| Formula | Symmetry | Case | measured | Functional | Average volume per atom [Å³/atom] |
|---|---|---|---|---|---|
| monoclinic HfNbSi2C4 | Pm | 1:1 superlattice | - | GGA-PBEsol | 12 |
| triclinic LiCa2Mg12Ni4AlO20 | P-1 | - | - | r2SCAN+U+rVV10 | 10 |
| SrZnC2N4 | Cmcm | - | - | GGA-PBEsol | 14 |
| K4LaPu3O12 | I4/mmm | - | - | r²SCAN | 16 |
| NaAgSiF6 | P312 | - | - | r²SCAN | 14 |
| tetragonal BeAg2SiSe4 | I-4 | - | - | r²SCAN | 22 |
| tetragonal AgAlO2 | I-42d | - | AgAlO2 (P63/mmc): volume = 11.09 Å³/atom (diffraction) | vdW-DF | 14 |
| monoclinic RbK2SnSb3 | Cm | - | - | r2SCAN+rVV10 | 38 |
| orthorhombic MgPb2S3 | Immm | - | - | MACE-MPA-0 (machine-learned potential) | 24 |
| monoclinic La4Ru4AlGa | C2 | (100) plane strained biaxially by +2.4% | - | HSE | 23 |
| rhombohedral ZrNb4 | R-3m | - | - | HSE12 | 19 |
| orthorhombic CdAsP | Pna2_1 | - | - | r2SCAN+rVV10 | 25 |